Cs2AgCuBr4Cl2 (I4/mmm) by r²SCAN+U+rVV10 => E_above_hull 21 meV per atom, total DOS at the Fermi energy 0.09 per eV per atom, γ_band 2.1 mJ/(mol K²), mass density 4.71 g/cm^3
TiRhCuIn (F-43m) by DFT (r2SCAN) => E_above_hull 53 meV per atom, cohesive energy Ec 4.53 eV/atom, total DOS at the Fermi energy 0.78 per eV per atom, γ_band 7.36 mJ/(mol K²), mass density 8.91 g/cm^3
intermetallic YbCoIn5 (P4/mmm) by DFT (r2SCAN) => E_above_hull 0.0 meV per atom, cohesive energy Ec 2.96 eV/atom, total DOS at the Fermi energy 0.35 per eV per atom, γ_band 5.81 mJ/(mol K²), mass density 8.68 g/cm^3, ΔEf with SOC -0.289 eV/atom; vs experiment: Sommerfeld coefficient 11.62 mJ/(mol K²) (at a low temperature, from the heat capacity, on a single crystal)
intermetallic YbPd5Ga2 (I4/mmm) by DFT (r2SCAN) => E_above_hull 20 meV per atom, cohesive energy Ec 4.26 eV/atom, total DOS at the Fermi energy 0.86 per eV per atom, γ_band 16.24 mJ/(mol K²), mass density 11.12 g/cm^3, ΔEf with SOC -0.741 eV/atom
intermetallic ScZr5Al6 (Immm) by DFT (r2SCAN) => E_above_hull 59 meV per atom, cohesive energy Ec 4.98 eV/atom, total DOS at the Fermi energy 0.69 per eV per atom, γ_band 19.7 mJ/(mol K²), mass density 4.77 g/cm^3
intermetallic CoNi6Sn (P-6m2) by DFT (r2SCAN) => E_above_hull 85 meV per atom, cohesive energy Ec 4.48 eV/atom, total DOS at the Fermi energy 1.08 per eV per atom, γ_band 20.32 mJ/(mol K²), mass density 9.45 g/cm^3, ΔEf with SOC 0.011 eV/atom
intermetallic Ni2Ir (P-3m1) by DFT (r2SCAN) => E_above_hull 65 meV per atom, cohesive energy Ec 5.43 eV/atom, total DOS at the Fermi energy 1.07 per eV per atom, γ_band 7.59 mJ/(mol K²), mass density 14.07 g/cm^3, ΔEf with SOC 0.043 eV/atom
Y6GeSi2S3 (C2/m) by DFT (r2SCAN) => E_above_hull 49 meV per atom, cohesive energy Ec 5.52 eV/atom, total DOS at the Fermi energy 0.19 per eV per atom, γ_band 5.5 mJ/(mol K²), mass density 4.47 g/cm^3
intermetallic Ca16Mg12Al (Cm) by DFT (r2SCAN) => E_above_hull 63 meV per atom, cohesive energy Ec 2.02 eV/atom, total DOS at the Fermi energy 0.78 per eV per atom, γ_band 53.4 mJ/(mol K²), mass density 1.70 g/cm^3
Y8SiTe4Se3 (R-3m) by r²SCAN+rVV10 => E_above_hull 12 meV per atom, cohesive energy Ec 5.33 eV/atom, total DOS at the Fermi energy 0.39 per eV per atom, γ_band 14.9 mJ/(mol K²), mass density 5.82 g/cm^3, ΔEf with SOC -1.721 eV/atom
intermetallic BaAuSn (Imm2) by DFT (r2SCAN) => E_above_hull 0.0 meV per atom, cohesive energy Ec 3.71 eV/atom, total DOS at the Fermi energy 0.27 per eV per atom, γ_band 1.92 mJ/(mol K²), mass density 8.53 g/cm^3, ΔEf with SOC -0.810 eV/atom
intermetallic Nd5Ni6In11 (Cmmm) by DFT (r2SCAN) => E_above_hull 0.0 meV per atom, total DOS at the Fermi energy 0.36 per eV per atom, γ_band 18.9 mJ/(mol K²), mass density 8.30 g/cm^3